DFT results

When CdCs2SnTe4 (I-42m) is calculated with r²SCAN+rVV10, the formation energy is -0.82 eV per atom.
When calcium indium oxide (CaIn2O4) (Fd-3m) (absolute temperature 300 K) is calculated with DFT-r2SCAN, the frequency below which heat is carried (50%) is 50 cm-1 and the frequency below which heat is carried (90%) is 132 cm-1.
When C10H8N2O4Zn (P-1) is calculated with r²SCAN+rVV10, the elastic constant (C11) is 37.2 GPa, the elastic constant (C12) is 7.1 GPa, the elastic constant (C13) is 10.6 GPa, the elastic constant (C22) is 30.4 GPa, the elastic constant (C23) is 7.3 GPa and the elastic constant (C33) is 25.9 GPa.
We ran phonons alone in r²SCAN, at 300 K on AlB2-type niobium diboride and found that its mean free path of electrons at 300 K in r2SCAN, with any correction for spin-orbit coupling is 6.6 nm and its phonon-limited resistivity at 300 K is 9.95 μΩ cm. As measured, it has a resistivity of 32 μΩ cm (hexagonal).
When Ga (010) in contact with Ta-terminated tungsten carbide-structured TaN (10−12) is calculated with r²SCAN+rVV10, the work of separation is 3.27 J/m², the work of adhesion (at most twice the metal's surface energy) is 2.64 J/m², the contact angle is 0 degrees and the spacing is 1.10 Å.
We ran DFT-HSE06 on a substitutional hydrogen impurity at the oxygen site (H_O) in amorphous Ge33.33O66.67 (averaged over sites) (remark: this method missed its lab check; a learned potential made the glass; often inside a band) and found that its vertical level above valence band (charge 0 to -1) is 5.32 eV and its vertical level below conduction band (charge 0 to -1) is -0.10 eV.
When CsP4Rb4 (C2/m) is calculated with r²SCAN+rVV10, the nearest neighbours (P–P) is 2.18 Å, the nearest neighbours (Rb–P) is 3.43 Å and the nearest neighbours (Cs–Rb) is 3.71 Å.
We ran r²SCAN+rVV10 on InKSe2 (I4/mcm) and found that its density is 4.65 g/cm³, its energy above competing phases is -85 meV/atom and its cohesive energy is 3.35 eV/atom.
We ran DFT-r2SCAN on Pd6Sb3Sr2 (P-62m) and found that its resistivity times mean free path along worst axis is 44.2 ×10⁻¹⁶ Ω m².
When O on S's site next to O on S's site in 2H-WS2 (P63/mmc) is calculated with DFT-HSE06, the binding energy (positive if they attract) (O_S(0) + O_S(0) → O_S–O_S(0)) is 0.22 eV.
When Mo2VW2 (C2/m) is calculated with DFT-r2SCAN, the field gradient Vzz (V) is -1.07 ×10²¹ V/m², the field gradient's asymmetry (V) is 0.03, the quadrupole coupling size (V) is 1.34 MHz, the highest NQR line (V) is 0.288 MHz, the field gradient Vzz (W) is -2.83 ×10²¹ V/m² and the field gradient's asymmetry (W) is 0.83.
When AlAs4In3 (R3m) (under uniaxial strain of +1.6% in the [11-20] direction) is calculated with DFT-HSE06, the calculated band gap is 0.72 eV.
We ran LAK on Pd2Te3 (R-3) and found that its density of states within about 0.2 eV of the Fermi level is 0.480 states/eV per atom.
When zinc indium selenide (ZnIn2Se4) (P-42m) is calculated with PBEsol+D3(BJ), the volume is 25.3 Å³ per atom. When ZnIn2Se4 (I-4) is measured, the volume is 26.60 Å³/atom (diffraction).
When ReSiZr (Pnma) is calculated with DFT-r2SCAN, the volume is 16.4 Å³ per atom.
We ran DFT-r2SCAN on AgCuO8Pu2 (P-1) and found that its mean electron effective mass is 4.90 electron masses.
We ran r²SCAN+U on CrMoO6W (P-31c) and found that its electrons per atom (filled shells, Cr 3d) is 4.1, its band centre from the valence band top (filled shells, Cr 3d) is -2.87 eV, its electrons per atom (filled shells, W 5d) is 3.0, its band centre from the valence band top (filled shells, W 5d) is -5.90 eV, its electrons per atom (filled shells, Mo 4d) is 4.0 and its band centre from the valence band top (filled shells, Mo 4d) is -2.90 eV.
We ran MN12-L on Ag3Ta (P4/mmm) and found that its density of states within about 0.4 eV of the Fermi level is 0.562 states/eV per atom.
When As4La2Pd4Sr (Pmmm) is calculated with DFT-r2SCAN, the field gradient Vzz (Sr) is 1.62 ×10²¹ V/m², the field gradient's asymmetry (Sr) is 0.05, the quadrupole coupling size (Sr) is 12.0 MHz, the highest NQR line (Sr) is 1.99 MHz, the field gradient Vzz (La) is 2.26 ×10²¹ V/m² and the field gradient's asymmetry (La) is 0.17.
When Sc6NiSb2 (P-62m) is calculated with DFT-r2SCAN, the calculated band gap is 0.00 eV.
When LaO8Sb2Y (I-4) is calculated with DFT-r2SCAN, the elastic constant (C16) is 35.2 GPa.
We ran r²SCAN+U on copper dichloride (CuCl2) (I41/a) and found that its volume is 21.9 Å³ per atom. As measured, CuCl2 (C2/m) has a volume of 21.92 Å³/atom (diffraction).
We ran r²SCAN+rVV10 on Br2CuK (Cmcm) and found that its electron mass (along a) is 0.26 m_e, its electron mass (along c) is 0.36 m_e and its electron mass (along b) is 0.39 m_e.
When Pnma Ru2Si(100) on I-42d CaGeN2(110), fit 2 is calculated with r²SCAN+rVV10, the shortest distance across is 1.88 Å.
We ran DFT-r2SCAN on Y6RhP2S3 (C2/m) and found that its reflectance (450 nm) is 30 %, its reflectance (550 nm) is 31 %, its reflectance (633 nm) is 30 % and its reflectance (650 nm) is 29 %.
When AsSSn3Te (P21/m) is calculated with r²SCAN+rVV10, the nearest neighbours (Sn–S) is 2.60 Å, the nearest neighbours (Sn–As) is 2.72 Å and the nearest neighbours (Sn–Te) is 3.12 Å.
We ran DFT-r2SCAN on Ba6Ca2SrZn3 (Cmm2) (under biaxial strain of +3% in the (001) plane, other dimensions fixed) and found that its lowest optical phonon at the zone centre (negative if imaginary) is 28.51 cm⁻¹.
When HfN8Si5 (F-43m) is calculated with DFT-PBEsol, the elastic constant C44 is 189.7 GPa, the Poisson's ratio (Hill average) is 0.277, the longitudinal speed of sound in a polycrystal is 9.146 km/s, the transverse speed of sound in a polycrystal is 5.083 km/s and the elastic Debye temperature is 806.0 K.
When Ga2O6Pb3 (I4/mmm) is calculated with DFT-PBEsol, the mean electron effective mass is 0.39 electron masses.
When Ga8InMg2 (P4/mmm) is calculated with DFT-r2SCAN, the nearest neighbours (Ga–Ga) is 2.87 Å, the nearest neighbours (Mg–Ga) is 2.89 Å and the nearest neighbours (In–Ga) is 2.95 Å.
We ran r²SCAN+rVV10 on Ca2CdSb2 (Pnma) and found that its rms displacement at 298 K (Ca, a) is 0.164 Å, its rms displacement at 298 K (Ca, b) is 0.108 Å, its rms displacement at 298 K (Ca, c) is 0.115 Å, its rms displacement at 298 K (Cd, a) is 0.127 Å, its rms displacement at 298 K (Cd, b) is 0.108 Å and its rms displacement at 298 K (Cd, c) is 0.119 Å.
When MgCdCu4O6 (Pmm2) is calculated with DFT (LDA), the formation energy is -1.12 eV per atom.